DFT results

At the r2SCAN level, Ni3Te2 (space group P21/m) shows a frequency of the highest phonon mode of 243 cm^-1, a mean vibrational frequency of 144 cm^-1, a first-moment Debye temperature of 276 K, a largest phonon band gap of 0 cm^-1, a vibrational energy at 0 K of 26.7 meV per atom and a c_v at 298 K of 0.276 J/(g K).
When LiInSe2 (Pna21) is measured, the Debye temperature is 265 K (calorimetric, adiabatic microcalorimetry from 2 K). According to r²SCAN+rVV10, chalcopyrite LiInSe2 has a frequency of the highest phonon mode of 369 cm^-1, a highest LO phonon frequency at Γ of 369 cm^-1, a mean vibrational frequency of 183 cm^-1, a first-moment Debye temperature of 350 K, a largest phonon band gap of 103 cm^-1 and a vibrational energy at 0 K of 34.0 meV per atom.